DFT results

[DFT-r2SCAN] Mo8Ge8Si7As (space group I4mm, No. 107): V/N = 14.3 Å³/atom
[DFT-r2SCAN] Sn4AgCuZrHf (space group Pmm2, No. 25), 1 + 1 superlattice: V/N = 20.7 Å³/atom
[r²SCAN+U+rVV10] Co2Cs3Br8 (space group R-3m, No. 166): V/N = 35.8 Å³/atom
[DFT-PBEsol] AlGaInBAs4 (space group I-4, No. 82): V/N = 21.2 Å³/atom
[DFT-PBEsol] Zn2Ir4TiHf (space group I-4m2, No. 119): V/N = 14.6 Å³/atom
[DFT-r2SCAN] RbCaSbBr6 (space group P-31m): V/N = 38.0 Å³/atom
[PET-OMat-S (machine-learned potential)] AlCoNi (space group Cmcm, No. 63): V/N = 11.6 Å³/atom
[DFT-r2SCAN] PtNiLa3 (space group P2_1/m, No. 11): V/N = 27.1 Å³/atom
[DFT-r2SCAN] YLa3Ba3O9 (space group R3, No. 146): V/N = 19.1 Å³/atom
[r²SCAN+rVV10] chalcopyrite InAlAs2 (space group I-42d): V/N = 25.2 Å³/atom
[RPBE] orthorhombic FeGdO3: V/N = 12.1 Å³/atom; vs experiment: volume 11.50 Å³/atom (diffraction)
[DFT-r2SCAN] Ta2.5Mo2.5Si3 (space group I4/mcm, No. 140), random solid solution: V/N = 15.0 Å³/atom
[rVV10] K3B6O10Br (space group R3m, No. 160): V/N = 13.2 Å³/atom; vs experiment: volume 13.08 Å³/atom (293 K, diffraction)
[DFT-r2SCAN] C40 CrSi2, -2.4% uniaxial strain along [0001]: V/N = 11.4 Å³/atom; vs experiment: unstrained CrSi2 (P6422): volume 12.02 Å³/atom (diffraction)
[BEEF-vdW] MgZn7Si4 (space group P-43m): V/N = 18.0 Å³/atom
[DFT (LDA)] SrHfO3 (space group Pnma): V/N = 13.1 Å³/atom
[revTPSS] cubic CoSe2: V/N = 16.1 Å³/atom; vs experiment: volume 16.76 Å³/atom (diffraction)
[DFT-r2SCAN] Y2GeRuO8 (space group C2): V/N = 11.8 Å³/atom
[rVV10] C2F4S2 (space group P21/c) (remark: doubtful): V/N = 15.0 Å³/atom
[PET-OMAD-S (machine-learned potential)] Ca4NPTe (space group Cmcm): V/N = 23.5 Å³/atom
[BEEF-vdW] WTa2Ti (space group C2, No. 5): V/N = 17.4 Å³/atom
[DFT-r2SCAN] Ru2MnScC (space group P4/mmm, No. 123): V/N = 13.2 Å³/atom
[DFT-r2SCAN] Al5AsSb4 (space group R3m, No. 160), at 1.5 GPa: V/N = 27.4 Å³/atom
[DFT-r2SCAN] Mn2Rh4GaAl (space group P4/mmm): V/N = 13.6 Å³/atom
[r²SCAN+rVV10] C6H12Cl2HgN4O3 (space group P-1, No. 2): V/N = 10.3 Å³/atom; vs experiment: volume 10.76 Å³/atom (294 K, diffraction)
[r²SCAN+rVV10] SnHgAg2Te3S (space group Cm, No. 8): V/N = 30.7 Å³/atom
[r²SCAN+rVV10] Bi2Ba6SbN (space group P2_1/c, No. 14): V/N = 40.9 Å³/atom
[revTPSS] Bi3Ni (space group Pnma, No. 62): V/N = 25.6 Å³/atom
[DFT-r2SCAN] honeycomb IrNa2O3: V/N = 11.2 Å³/atom
[DFT-PBEsol] Sn2Cd2STe3 (space group Pmmm, No. 47): V/N = 26.9 Å³/atom
[DFT-r2SCAN] Zn2Pd8Ti (space group C2/m, No. 12): V/N = 14.6 Å³/atom
[PET-OMat-S (machine-learned potential)] CuAg2S2 (space group P2_1/c, No. 14): V/N = 18.4 Å³/atom